DFT results

Within r²SCAN, Al2Au5Y (#139) is found to have an energy of formation of -0.5 eV/atom.
As substituting for S (As(S)) in 2H-GaS (Δμ at the growth limit of lowest defect ΔHf) was studied in r²SCAN+rVV10 with HSE06 band edges, where its formation energy with Fermi level in mid gap equals 0.81 eV.
N-type carriers in Sn2Zn2As3P (#5) was studied in r²SCAN+SOC (remark: The undoped crystal's own electrons and holes change the coefficient by 10 μV/K or more up to 10¹⁸ per cm³ at 900 K, and the second set's often at heavier doping and lower temperature too. Those values hang on the gap, and on giving electrons and holes the same relaxation time. r2SCAN usually makes a gap too narrow. HSE06 gives these bands a gap of 0.95 eV), where its Seebeck coefficient at 600 K (doping 1e+18 per cm³) equals -221 μV/K, its Seebeck coefficient at 600 K (doping 1e+19 per cm³) equals -105 μV/K and its Seebeck coefficient at 600 K (doping 1e+20 per cm³) equals -127 μV/K.
Mg2TeSe(001) (#122) (outermost layer half a layer of Mg, subsurface TeSe) was studied in r²SCAN+rVV10, where its outer atoms move out from slab middle (Mg) equals -1.74 Å.
PtCs2Br4 (#123) was studied in r²SCAN+rVV10, where its energy above hull equals 68 meV/atom, its cohesive energy equals 3.26 eV/atom, its density equals 4.59 g/cm³ and its formation energy with spin-orbit coupling equals -1.301 eV/atom.
SnZn2Hf3 (#123) was studied in LDA, where its calculated band gap equals 0.0 eV.
Within PBEsol ΔSCF, scaled to measurement, CaBaCsH3S (#129) is found to have an estimated energy of Ce³⁺'s lowest 4f-5d absorption of 2.09 eV.
Within GGA-PBEsol, Hg2Cd3Se5 (#160) is found to have a volume of 29 Å³/atom.